Simulation summary

tetragonal LuTaC2 in P4/mmm, No. 123 | r²SCAN+rVV10 | ΔH_f -0.7 eV/atom
Sr2ScSbO6 in R-3 | r²SCAN | ΔH_f -3.0 eV/atom
tetragonal Tl2CdCl4 in I4/mmm, No. 139 | vdW-DF2 | ΔH_f -1.4 eV/atom
hexagonal Na3Sb in P63/mmc | r²SCAN+rVV10 | ΔH_f -0.6 eV/atom [measured: formation enthalpy -197.5 kJ/mol, or -0.5117 eV/atom (298 K)]
Pb4HgS5 in C2 | r²SCAN+rVV10 | ΔH_f -0.6 eV/atom
orthorhombic NiCoMnO4 in Imma, No. 74 | r²SCAN+U | ΔH_f -1.6 eV/atom
tetragonal HfMnRh2 in P4/mmm, No. 123 | r²SCAN | ΔH_f -0.8 eV/atom
tetragonal V2TaNbC4 in P4/mmm, No. 123 | PBE | ΔH_f -0.5 eV/atom
hexagonal Zr5BeSn3 in P6_3/mcm, No. 193 | r²SCAN | ΔH_f -0.6 eV/atom
monoclinic TaO(AsO4) in C2, No. 5 | r²SCAN | ΔH_f -2.2 eV/atom
monoclinic Ba2LaTaO6 in C2/m, No. 12 | r²SCAN | ΔH_f -3.4 eV/atom
tetragonal YB4 in P4/mbm, No. 127 | r²SCAN | ΔH_f -0.7 eV/atom [measured: formation enthalpy -261.7 kJ/mol (UB4 type, 298 K, reaction calorimetry with Pt)]
BaCa2I6 in P-31m | r²SCAN+rVV10 | ΔH_f -1.9 eV/atom
tetragonal K5V12O6F17 in P4/mmm, No. 123 | r²SCAN+U | ΔH_f -2.7 eV/atom
monoclinic Na2LiI5 in C2/m, No. 12 | r²SCAN+rVV10 | ΔH_f -1.0 eV/atom
trigonal FeRe2O8 in P-3m1, No. 164 | r²SCAN | ΔH_f -1.7 eV/atom
rhombohedral Y2CBr2 in R-3m, No. 166 | rev-vdW-DF2 | ΔH_f -1.4 eV/atom
monoclinic Cs2BiReO6 in C2/c, No. 15 | r²SCAN | ΔH_f -1.8 eV/atom
tetragonal Ba3Lu2Au2O5 in I4/mmm, No. 139 | HSE06+D3 | ΔH_f -2.6 eV/atom
In4S3 in Pnnm | r²SCAN | ΔH_f -0.6 eV/atom
rhombohedral Hg2UO4 in R-3m, No. 166 | r²SCAN+rVV10 | ΔH_f -2.0 eV/atom
orthorhombic CeAsTe in Pnma, No. 62 | PBE | ΔH_f -1.2 eV/atom
orthorhombic La3Sn2Si in Cmcm, No. 63 | r²SCAN | ΔH_f -0.9 eV/atom
tetragonal Ag2Hg9Sb4I8 in P-4, No. 81 | r²SCAN | ΔH_f -0.2 eV/atom
MnTcO4 in P-1 | r²SCAN+U | ΔH_f -1.8 eV/atom
monoclinic SrAsBr in P2_1/m, No. 11 | r²SCAN+rVV10 | ΔH_f -1.7 eV/atom
monoclinic K2C2O5 in P2_1, No. 4 | r²SCAN | ΔH_f -1.8 eV/atom
orthorhombic NpCoSi in Pnma, No. 62 | r²SCAN | ΔH_f -0.5 eV/atom
cubic Laves phase LaAl2 in Fd-3m | PBEsol | ΔH_f -0.5 eV/atom [measured: formation enthalpy -150.7 kJ/mol]
orthorhombic CsCu2TaSe4 in Ama2, No. 40 | r²SCAN+rVV10 | ΔH_f -0.9 eV/atom
trigonal PdO2 in P-3m1, No. 164 | r²SCAN+rVV10 | ΔH_f -0.5 eV/atom
rhombohedral Sc3Zr2N4 in R-3m, No. 166 | r²SCAN | ΔH_f -1.9 eV/atom